compound & space group & case & theory & remark & result & observed \\
\hline
YCu4In & F-43m & - & r2SCAN + spin-orbit coupling & The undoped crystal's own electrons and holes change the coefficient by 10 μV/K or more up to 10²⁰ per cm³ at 300 K, up to 10²¹ at 600 K and up to 10²¹ at 900 K, and the second set's often at heavier doping and lower temperature too. Those values hang on the overlap, and on giving electrons and holes the same relaxation time. r2SCAN can close a real gap. HSE06 gives these bands no gap & thermoelectric power of the undoped crystal at 300 K 13 μV/K; thermoelectric power of the undoped crystal at 600 K 9 μV/K; thermoelectric power of the undoped crystal at 900 K 5 μV/K & - \\
AsCa$_{4}$NSe & I4mm & at 300 K & r²SCAN & - & cutoff frequency for 50% of the phonon heat transport in 100 nm grains 73 1/cm; cutoff frequency for 90% of the phonon heat transport in 100 nm grains 450 1/cm & - \\
C15 CaPt2 & Fd-3m & - & r2SCAN+rVV10 & - & B$_{0}$ 155 GPa & - \\
YAuOS & Cmme & +2% biaxial strain in the (001) plane & evGW@r2SCAN & - & calculated band gap 1.12 eV & - \\
Hf$_{2}$Se$_{2}$Te$_{4}$Ti & - & sheet & v2-sregTM & - & workfunction 5.07 eV & - \\
Ru$_{5}$V$_{3}$ & Pbam & - & r²SCAN & - & 3d-projected local density of states at the Fermi level per eV per vanadium atom 0.31; 4d-projected local density of states at the Fermi level per eV per ruthenium atom 0.33 & - \\
SrCuAs & P-6m2 & (11-20) surface, 6.2 Å film & vdW-DF2 & - & workfunction 3.86 eV & - \\
CuInSc$_{2}$ & Fm$\bar{3}$m & - & r²SCAN & - & In 5p PDOS per atom integrated over occupied states 3.0; mean energy of the filled indium 5p states measured from the Fermi level -2.23 eV & - \\
In2Se5S & P1 & -1% uniaxial strain along [001] & rVV10 & - & lowest ω$_{opt}$(Γ) (< 0 if imaginary) 34.48 1/cm & - \\
CrB-type BMn & - & - & r²SCAN & - & F$_{vib}$(50 K) 80 meV atom⁻¹; F$_{vib}$(100 K) 79 meV atom⁻¹; F$_{vib}$(200 K) 74 meV atom⁻¹; F$_{vib}$(298 K) 63 meV atom⁻¹; F$_{vib}$(600 K) -4 meV atom⁻¹; F$_{vib}$(1000 K) -147 meV atom⁻¹ & - \\
white tin (Sn) & - & - & PBEsol + spin-orbit coupling & - & unscreened plasma energy ħω_pl 9.0 eV; Fermi velocity v$_{F}$ (rms) 1.34 ×10⁶ m/s; N_↑(E$_{F}$) + N_↓(E$_{F}$) 0.47 per eV per atom; electron–phonon coupling constant λ 0.77; transport EPC parameter 0.71; phonon energy at 50% of the integrated transport EPC strength λ$_{tr}$ 9.7 meV & electron–phonon coupling constant = 0.72 (inversion of superconducting tunnelling spectra) \\
Cs$_{3}$RbSn$_{2}$Zn$_{2}$ & Pm & - & r2SCAN shifted to the HSE06 gap & - & calculated absorption edge offset above E$_{g}$ 0.07 eV; direct optical absorption onset E$_{onset}$ at 10 μm⁻¹ 1.57 eV; absorption coefficient at 589 nm from direct transitions 42 per μm; ideal solar conversion efficiency of a 0.5 micron thick PV cell without phonon-assisted absorption 28.1 % & - \\
Ca$_{3}$MoN$_{4}$ & Pmn2$_{1}$ & - & HSE06 & - & optical permittivity ε$_{opt}$ 4.70; index of refraction (n) 2.17; optical birefringence 0.044; optical reflectivity at photon energies below E$_{g}$ 0.136; clamped-ion polarisability 17.2 Å³ per formula unit & - \\
Be$_{2}$Hg$_{4}$Se$_{5}$Te & Cm & - & MACE-MPA-0+D3(BJ) (machine-learned potential) & - & V/N 25.3 A^3/atom & - \\
La2Ir4SnGe3 & P-4m2 & - & r²SCAN & - & 4p-projected local density of states at the Fermi level per eV per germanium atom 0.29 & - \\
Ca2Fe2O7 & Fd-3m & - & r2SCAN+U & - & mean Bader effective charge Q$_{B}$ of Ca 1.59 e; mean Bader effective charge Q$_{B}$ of Fe 2.02 e; mean Bader effective charge Q$_{B}$ of O -1.03 e & - \\
CSe$_{5}$Ta$_{4}$ & C2/m & - & r²SCAN & - & 5d-projected local density of states at the Fermi level per eV per tantalum atom 0.37; 2p-projected local density of states at the Fermi level per eV per carbon atom 0.028; 4p-projected local density of states at the Fermi level per eV per selenium atom 0.089 & - \\
MnFe2Ga & Immm & (010) surface, 8.0 Å film & HISS & doubtful: it includes the strain energy of another functional's geometry & specific surface energy 1.16 J m-2 & - \\
K3Ca2NpO6 & C2/m & - & r2SCAN+U & - & calculated minimum vertical gap between the valence and conduction bands 1.91 eV; calculated band gap including spin-orbit coupling 1.65 eV & - \\
CeCrF$_{8}$Na$_{2}$ & P$\bar{1}$ & - & r2SCAN+U & - & local magnetic moment on Ce 0.93 μ_B; local magnetic moment on Cr 2.40 μ_B & - \\
NdPtSn & P-62m & - & r²SCAN & - & plasma frequency 2.53 eV; rms electron group velocity at E$_{F}$ 4.45 ×10⁵ m/s; ρλ 35.1 ×10⁻¹⁶ Ω m²; smallest principal plasma frequency 2.03 eV; highest plasma frequency ω$_{p}$ in any direction 3.32 eV; electrical resistivity times electron mean free path (ρ·λ) for transport along the best axis 20.4 ×10⁻¹⁶ Ω m² & - \\
Zn2Si2PAs3 & C2 & +3% biaxial strain in the (001) plane & r²SCAN & - & lattice constant a 12.48 Å; b-axis length 5.724 Å; cell length c 5.448 Å; calculated density 4.250 g cm⁻³; nearest-neighbor distance averaged over all atoms 2.359 Å; distance from phosphorus to the closest atom in its first coordination shell 2.308 Å & - \\
Ba$_{4}$Ga$_{4}$Se$_{12}$Sn & P$\bar{4}$2$_{1}$c & - & HSEsol & - & V/N 28.4 A^3/atom & volume = 28.69 Å³/atom (153 K, diffraction) \\
NO$_{2}$ScZr & Ibca & - & r2SCAN+rVV10 & - & B$_{0}$ 199 GPa & - \\